With r2SCAN+rVV10, we obtain for AgCu2ThCl8 (P-1, #2) a formation energy of -1.44 eV atom⁻¹. With r2SCAN meta-GGA, we obtain for ScRh4Al3 (R-3m) a formation energy of -1.16 eV atom⁻¹. Calculations on CoRh2O4 (Fd-3m) with r2SCAN meta-GGA yield a formation energy of -1.01 eV atom⁻¹. Calculations on LiSc4Ru2 (R-3m) with HSE06 hybrid DFT yield a formation energy of -0.41 eV atom⁻¹. With LAK, we obtain for SnSi5 (Imm2, #44) (remark: doubtful: it includes the strain energy of another functional's geometry) a formation energy of 0.10 eV atom⁻¹. With r2SCAN meta-GGA, we obtain for Mn2Ga3 (P4/m, #83) a formation energy of -0.17 eV atom⁻¹. With r2SCAN meta-GGA, we obtain for Ti12In3Ge (Pmmm) a formation energy of -0.24 eV atom⁻¹. With r2SCAN meta-GGA, we obtain for ScPd3Sn (Cmcm, #63) a formation energy of -0.81 eV atom⁻¹. With BLYP, we obtain for gamma-lithium aluminum oxide a formation energy of -2.98 eV atom⁻¹. In experiments on it, the formation enthalpy is -1190 kJ/mol (298 K, Kubaschewski's thermochemical tables). With r2SCAN meta-GGA, we obtain for BaPbHgO2Br2 (Cm) a formation energy of -1.68 eV atom⁻¹. Calculations on C12H13NO6 (P-1) with r2SCAN+rVV10 yield a formation energy of -0.47 eV atom⁻¹. With r2SCAN meta-GGA, we obtain for ZrMnSb2 (P-3m1) a formation energy of -0.55 eV atom⁻¹. Calculations on Mg3S2Se (R3m, #160) with r2SCAN meta-GGA yield a formation energy of -1.59 eV atom⁻¹. With r2SCAN+rVV10, we obtain for C13H14N2O4S2 (P2_1, #4) a formation energy of -0.24 eV atom⁻¹. Calculations on C22H30N12O8Zn (P-1) with r2SCAN+rVV10 yield a formation energy of -0.31 eV atom⁻¹. Calculations on CsBeP (C2/m, #12) with r2SCAN+rVV10 yield a formation energy of -0.62 eV atom⁻¹. With r2SCAN meta-GGA, we obtain for CsTi3O(PO4)(P2O7)2 (Cm) a formation energy of -2.75 eV atom⁻¹. Calculations on Sc3Ga (P6_3/mmc, #194) with r2SCAN meta-GGA yield a formation energy of -0.38 eV atom⁻¹. Calculations on a randomly mixed alloy of YV0.375Ti0.625O3 (Pnma, #62) with r2SCAN+U yield a formation energy of -3.48 eV atom⁻¹. With GGA-PBEsol, we obtain for AgBC4P2N2 (Cmm2, #35) a formation energy of 0.69 eV atom⁻¹. With DFT-LDA, we obtain for Zr2BS (P63/mmc) a formation energy of -1.35 eV atom⁻¹. Calculations on TiNb2Mo (Immm, #71) with r2SCAN meta-GGA yield a formation energy of -0.06 eV atom⁻¹. With r2SCAN meta-GGA, we obtain for potassium lithium sulfate (P6_3, #173) a formation energy of -2.05 eV atom⁻¹. Calculations on Fr4NaAg3S4 (C2/m, #12) with GGA-PBEsol yield a formation energy of -0.69 eV atom⁻¹.